Calculated properties

We ran r²SCAN on RuPd in P4/nmm (remark: metallic, and in good metals electrons carry most of the heat) and found that its Wiedemann–Franz estimate of κe at T = 300 K is 76 W/(m·K), its B/G is 2.03, its speed of longitudinal sound waves is 5.69 km s⁻¹, its transverse elastic wave velocity vt is 3.10 km s⁻¹, its mean sound velocity vm is 3.46 km s⁻¹, its characteristic Debye temperature Θ is 425 K and its minimal lattice thermal conductivity (k_min) is 1.1 W/(m·K). When KCu4Se3 in P4/mmm is calculated with r²SCAN (remark: metallic, and in good metals electrons carry most of the heat), the Wiedemann–Franz estimate of κe at T = 300 K is 9.0 W/(m·K), the B/G is 2.80, the speed of longitudinal sound waves is 3.45 km s⁻¹, the transverse elastic wave velocity vt is 1.70 km s⁻¹, the mean sound velocity vm is 1.90 km s⁻¹, the characteristic Debye temperature Θ is 211 K and the minimal lattice thermal conductivity (k_min) is 0.53 W/(m·K). In the lab, it shows a mean speed of sound of 1.755 km/s (polycrystal, ultrasonic measurement). When Ag2AuSn in I-4m2 is calculated with r²SCAN (remark: metallic, and in good metals electrons carry most of the heat), the Wiedemann–Franz estimate of κe at T = 300 K is 63 W/(m·K), the B/G is 4.86, the speed of longitudinal sound waves is 3.21 km s⁻¹, the transverse elastic wave velocity vt is 1.29 km s⁻¹, the mean sound velocity vm is 1.46 km s⁻¹, the characteristic Debye temperature Θ is 163 K and the minimal lattice thermal conductivity (k_min) is 0.45 W/(m·K). When BaCaAgAu in Amm2 is calculated with r²SCAN (remark: metallic, and in good metals electrons carry most of the heat), the Wiedemann–Franz estimate of κe at T = 300 K is 27 W/(m·K), the B/G is 2.32, the speed of longitudinal sound waves is 2.86 km s⁻¹, the transverse elastic wave velocity vt is 1.50 km s⁻¹, the mean sound velocity vm is 1.67 km s⁻¹, the characteristic Debye temperature Θ is 159 K and the minimal lattice thermal conductivity (k_min) is 0.33 W/(m·K).